crystal  symmetry  system  method  remark  result  expt.
AlScSb₂O₆  R3, rhombohedral  -  HSE06+D3  -  calculated band gap 3.85 eV  -
CaRhP (calcium rhodium phosphide)  I4₁md, tetragonal  -  r2SCAN meta-GGA  -  formation energy -1.12 eV per atom  -
Cr₅F₁₂ (chromium fluoride)  P1̄, triclinic  -  r2SCAN meta-GGA  -  largest atomic moment 3.11 μB; magnetisation 0.00 T; lead of parallel spins over the best other order -2.7 meV per magnetic atom  -
NiAl3  P-6m2  -  vdW-DF2  -  density of states within about 0.2 eV of the Fermi level 0.447 states/eV per atom  -
CsTlF2  P21/m  (10-1) surface  r²SCAN+rVV10  -  surface ionization energy 4.96 eV  -
InSnF₃ (indium tin fluoride)  R3̄, rhombohedral  -  r2SCAN meta-GGA  -  density-of-states mass of the electrons 3.12 mₑ; electron mass in the lightest direction 0.81 mₑ; electron mass in the heaviest direction 1.54 mₑ; electrons' distance to the next band at their edge 1.12 eV; density-of-states mass of the holes 1.22 mₑ; hole mass in the lightest direction 0.64 mₑ  -
4H-CrBaO₃  P6₃/mmc, hexagonal  -  r²SCAN+U  -  calculated band gap 0.00 eV  -
RbF₃ (rubidium fluoride)  P2₁3, cubic  -  r2SCAN meta-GGA  -  calculated least direct gap 2.98 eV  -
PtS  P42/mmc  +3% uniaxial strain along [001]  GFN1-xTB (tight binding)  doubtful: it relaxed to a cell whose proportions differ from the given one's by over 8%  volume 18.5 Å³ per atom  unstrained PtS (P42/mmc): volume 18.36 Å³/atom (diffraction)
CuB₉N₉I  P6̄, hexagonal  -  r²SCAN+rVV10  -  density 3.08 g/cm³; energy above competing phases 20 meV/atom; cohesive energy 6.54 eV/atom  -
B2 AlIr  -  pressurized to 4 GPa  r2SCAN meta-GGA  -  Drude plasma energy (mean over directions) 4.356 eV; resistivity times mean free path, ρλ (mean over directions) 24.23 10⁻¹⁶ Ω m²  -
Hg₃Te₂Cl₂  I2₁3, cubic  -  r²SCAN+D3  -  density 7.55 g/cm³; energy above competing phases -55 meV/atom  density 7.12 g/cm³ (powder)
RbOs₂P₂ (rubidium osmium phosphide)  I4/mmm, tetragonal  -  r²SCAN+rVV10  -  volume 20.9 Å³ per atom  -
TbMn2Si2  I4/mmm  -  r2SCAN meta-GGA  -  volume 16.7 Å³ per atom  -
La-Y compound LaY  P6₃/mmc, hexagonal  -  DFT (PBEsol)  -  phonon-limited resistivity at 300 K along the best direction 66.98 μΩ cm; ratio of the highest to the lowest resistivity by direction 1.09; phonon-limited resistivity at 77 K by Ziman's formula 14.78 μΩ cm; rise of the phonon-limited resistivity with temperature at 300 K 0.34 % per K; Drude lifetime of the electrons at 300 K 5.3 fs; plasma energy in PBEsol 3.65 eV  -
ordered Zr₀.₅Ti₀.₅Cu  P3m1, trigonal  -  DFT (PBE)  -  density 6.98 g/cm³; energy above competing phases 58 meV/atom; cohesive energy 4.74 eV/atom; states at Fermi level 0.94 per eV per atom  -
BaAlSi (barium aluminum silicide)  P6̄m2, hexagonal  using the BaAlGe cell parameters  DFT (PBEsol)  doubtful  resistivity from phonons at 300 K (in the basal plane) 56.27 μΩ cm; resistivity from phonons at 300 K (along c) 208.1 μΩ cm; electron-phonon coupling constant λ 0.758  -
β-ZrNCl  -  sheet, 2L  PBE+D3(BJ)  -  cleavage energy 0.29 J/m²  -
SrCaCdSb₂ (strontium calcium cadmium antimonide)  Cmc2₁, orthorhombic  -  r²SCAN+rVV10  -  magnetic moment 0.00 μB per atom  -
ScMoC₂ (scandium molybdenum carbide)  P6₃/mmc, hexagonal  -  r2SCAN meta-GGA  -  shear modulus 88 GPa; Young's modulus 238 GPa  -
ordered Al₀.₂₅In₀.₇₅  I4/mmm, tetragonal  -  DFT (PBEsol)  -  volume 23.5 Å³ per atom  -
WNbC₂ (tungsten niobium carbide)  R3̄m, rhombohedral  -  r2SCAN meta-GGA  doubtful: it includes the strain energy of another functional's geometry  formation energy -0.25 eV per atom  -
NiUO₄ (nickel uranium oxide)  I4̄m2, tetragonal  -  r²SCAN+U  -  volume 13.9 Å³ per atom  -
LiMgN (lithium magnesium nitride)  R3̄m, rhombohedral  -  r2SCAN meta-GGA  -  volume 10.3 Å³ per atom  -
rock-salt SrS  Fm3̄m, cubic  -  r2SCAN meta-GGA  -  electron effective mass 0.42 electron masses  -
ThAu2Zn2  I4/mmm  -  DFT (PBEsol)  -  density 12.72 g/cm³; states at Fermi level 0.52 per eV per atom  -
FeBaON  I2₁2₁2₁, orthorhombic  -  r²SCAN+rVV10  -  largest altermagnetic splitting 0.26 eV; mean altermagnetic splitting 0.062 eV; lead of the best altermagnetic order over the best other 44.1 meV per magnetic atom  -
Mg₂Si (magnesium silicide)  Fm3̄m, cubic  ε_biax = +1% in the (110) plane, all other strains zero  DFT (PBEsol)  doubtful: the gap is so narrow that the bands may be crossed or inverted  calculated smallest direct gap 1.729 eV  unstrained Mg2Si (Fm-3m): smallest direct gap 2.17 eV (roughly, at 77 K, by reflectivity)
Ti₃BPb  Pm3̄m, cubic  -  r2SCAN meta-GGA  -  calculated band gap 0.00 eV  -
Ca₂CoH₅ (calcium cobalt hydride)  I4mm, tetragonal  -  r2SCAN meta-GGA  -  density 2.79 g/cm³; energy above competing phases 19 meV/atom; cohesive energy 3.13 eV/atom  -
antifluorite SnMg₂  Fm3̄m, cubic  (001) biaxial strain, ε = +3%  optB88-vdW  without LO-TO splitting  highest zone-center phonon 246 cm⁻¹  unstrained SnMg2 (antifluorite, Fm-3m): highest zone-centre phonon 221 cm⁻¹ (ceramic, 300 K, Raman spectroscopy)
RbLiBeF₄ (rubidium lithium beryllium fluoride)  P6₃, hexagonal  -  HSE06 hybrid DFT  -  calculated least direct gap 9.34 eV  -